Computed values

Within r²SCAN+rVV10, the Ti₂CCl₂–1L MoSi₂N₄ interface is found to have an unrelaxed W_sep of 0.286 J m⁻², an interfacial spacing of 3.30 angstrom, a WF of the contact of 4.86 eV and a vacuum level shift on adding the 2D layer of -0.0154 eV.
alpha-BeO was studied in DFT-r2SCAN, where its ab-plane effective electron mass equals 0.63 m₀ and its electron effective mass along c equals 0.55 m₀.
Within r²SCAN+U+rVV10, NiZrBr₆ (space group #162) is found to have an energy above the ground-state hull of 35 meV atom⁻¹ and a density of 4.45 g/cm3.
Within r²SCAN+rVV10, WMoTe₂Se₂ (space group #187) is found to have an energy offset between the first and second valence bands of 0.83 eV.
Experimentally, Lu2Si2O7 (C2/m) has an optical gap of 7.15 eV (10 K, exciton peak in synchrotron VUV luminescence excitation). Lu₂Si₂O₇ (space group #96) was studied in DFT-HSE06, where its computed E_g^dir equals 7.14 eV.
Within r²SCAN+U, Ag₃NiNbO₅ (space group #2) (remark: the magnetic order is undecided) is found to have a largest atomic magnetic moment of 1.68 μ_B, a magnetic polarization J of 0.09 T and an energy of the lowest non-ferromagnetic order relative to the ferromagnetic state of -2 meV per magnetic atom.
Mg₃ZnTe₄ (space group #215) was studied in DFT-PBEsol, where its wavenumber of the lowest-lying optical phonon at the Brillouin zone centre (negative if imaginary) equals 50.23 cm-1, its directionally averaged lattice thermal conductivity κ_L at 300 K equals 8.504 W/m·K and its κ_l,avg (300 K, no isotope scattering) equals 8.771 W/m·K.
Within r²SCAN+rVV10, BaCu₂InSe₄ (space group #121) is found to have an elastic shear modulus of 19.0 GPa, a Young's modulus of elasticity of 50.8 GPa, a negative ratio of transverse to axial strain of 0.34, a density of 5.79 g/cm3, an inverse volume compressibility of 49.5 GPa and a universal anisotropy factor A_U of 0.39.
SrCa₄InAl₅ (space group #187) was studied in DFT-r2SCAN, where its In quadrupolar coupling magnitude equals 102 MHz and its frequency of the uppermost In NQR line equals 16.9 MHz.
Within r²SCAN+U, Li₇MoO₆ (space group #1) is found to have an energy above the ground-state hull of 43 meV atom⁻¹ and a density of 3.16 g/cm3.
HfVSe4 (space group P-3m1) was studied in rVV10, where its density of states within about 0.4 eV of the Fermi energy equals 0.498 states/eV per atom, its spin polarization near the Fermi level equals 69.19 % and its maximum site-projected spin moment equals 1.215 μ_B.
Cd₄SiSe₆ (space group #9) was studied in r²SCAN+rVV10, where its silicon electric field gradient (V_zz) equals -0.71 ×10²¹ V/m² and its electric field gradient asymmetry η at the silicon nucleus equals 0.67.
Ba3AgSbO6 (space group R-3c) was studied in DFT-r2SCAN, where its phonon cut-off frequency ν_max equals 610 cm-1, its arithmetic mean of the phonon frequencies equals 252 cm-1, its Debye characteristic temperature from the first moment of the phonon spectrum equals 483 K, its largest gap in the vibrational density of states (VDOS) equals 34 cm-1, its zero-point vibrational energy equals 46.8 meV atom⁻¹ and its c_V(298 K) equals 0.319 J/g·K.
Within DFT-r2SCAN, MgRu₂Si (space group #63) (remark: metallic, and in good metals electrons carry most of the heat) is found to have a B/G of 2.07, a longitudinal speed of sound of 6.01 km/s, a speed of sound (transverse waves) of 3.25 km/s, an average speed of sound of 3.63 km/s, a Debye temperature T_D of 447 K and a κ_L,min of 1.2 W/m·K.
Within DFT-r2SCAN, AgCO2N6 (space group P2/c) is found to have a m*_DOS (electrons) of 9.6 m₀, a conduction band effective density of states N_c at 300 K of 7.5e+20 cm^-3, a splitting between the lowest and second-lowest conduction bands of 0.00 eV, a valence-band hole effective mass of 2.5 m₀, a hole density-of-states effective mass of 2.3 m₀ and a N_V (300 K) of 8.9e+19 cm^-3.
Within MACE-MPA-0 (machine-learned potential), WMn2 (space group Fd-3m) is found to have an average volume per atom of 12.6 Å^3/atom.
MgMnRh₂ (space group #123) was studied in DFT-r2SCAN, where its B_0 equals 152 GPa.
Within HSE06 + SOC, pyrite-type ZnSe₂ is found to have an intrinsic conductivity per unit relaxation time (σ/τ) at T = 900 K of 0.00082 ×10¹⁸ per Ω m s.
Within DFT-r2SCAN, CaSc₂Au₄Al (space group #166) is found to have a density of states at the Fermi level with spin-orbit coupling of 0.33 per eV per atom.
Within DFT-r2SCAN, Eu2YTaO7 (space group Cmcm) is found to have an enthalpy of formation of -3.38 eV per atom.
Within DFT-HSE06, a Mg dopant on a Ga site complexed with the As vacancy in GaAs (remark: v_As can rearrange into a lower defect) is found to have a binding energy E_b for Mg_{Ga}⁻¹ + V_{As}⁺³ -> (Mg_{Ga}–V_{As})⁺² (positive = bound) of 1.11 eV, a binding energy E_b for Mg_{Ga}⁻¹ + V_{As}⁺¹ -> (Mg_{Ga}–V_{As})⁰ (positive = bound) of 0.91 eV, a binding energy E_b for Mg_{Ga}⁻¹ + V_{As}⁰ -> (Mg_{Ga}–V_{As})⁻¹ (positive = bound) of 0.82 eV and a binding energy E_b for Mg_{Ga}⁻¹ + V_{As}⁻¹ -> (Mg_{Ga}–V_{As})⁻² (positive = bound) of 0.36 eV.
Na₃Mg₂WO₆ (space group #12) was studied in r²SCAN+U, where its energy above the ground-state hull equals 35 meV atom⁻¹ and its density equals 5.06 g/cm3.
SrAgZnGa (space group #160) was studied in DFT-r2SCAN, where its a-axis lattice constant equals 4.453 angstrom, its c-axis length equals 16.58 angstrom, its density equals 5.783 g/cm3 and its nearest-neighbor distance averaged over all atoms equals 2.791 angstrom.
Ti₂RuPd (space group #123) was studied in DFT-r2SCAN, where its mean net atomic charge of Ti from Bader analysis equals 1.43 e, its mean net atomic charge of Ru from Bader analysis equals -1.49 e and its mean net atomic charge of Pd from Bader analysis equals -1.37 e.
SnSiO₄ (space group #65) was studied in DFT-PBEsol, where its wavenumber of the lowest-lying optical phonon at the Brillouin zone centre (negative if imaginary) equals 135.1 cm-1, its directionally averaged lattice thermal conductivity κ_L at 300 K equals 30.58 W/m·K and its κ_l,avg (300 K, no isotope scattering) equals 31.86 W/m·K.
GaAlS₃ (space group #9) was studied in DFT-r2SCAN, where its enthalpy of formation equals -1.04 eV per atom.
Within DFT-r2SCAN, Cu3SiTe4 (space group I-42m) is found to have a computed band gap of 0.00 eV.
BaSrCu₂S₃ (space group #62) was studied in DFT-r2SCAN, where its computed E_g^dir equals 1.66 eV.
Within r²SCAN with HSE06 band edges, Sr on In2AsP(001) (remark: this method failed a lab check: a barrier's change between two contacts on one III–V crystal; this method failed a lab check: a barrier's change between two nitrides or other such compounds on Si or Ge) is found to have a Schottky barrier to the conduction band of -0.58 eV and a Schottky barrier to the valence band of 1.34 eV.
Zn₂GaPN₄ (space group #82) was studied in DFT-r2SCAN, where its a-axis lattice constant equals 4.474 angstrom, its c-axis length equals 8.480 angstrom, its density equals 5.625 g/cm3 and its nearest-neighbor distance averaged over all atoms equals 1.785 angstrom.
Within r²SCAN+rVV10, BiIr₂O₇ (space group #74) is found to have a density of 9.48 g/cm3, an energy relative to the most stable decomposition products of 68 meV atom⁻¹, an E_coh of 4.66 eV per atom and a DOS at E_F of 0.36 per eV per atom.
Within G0W0+BSE, CsRbHCl (space group #160) ((0001)-plane biaxial strain: -0.8%) is found to have a lowest direct exciton binding energy of 1.228 eV, a spectral position of the lowest-energy bright exciton of 4.536 eV and a real part of the complex refractive index at 589 nm with excitonic effects of 1.714.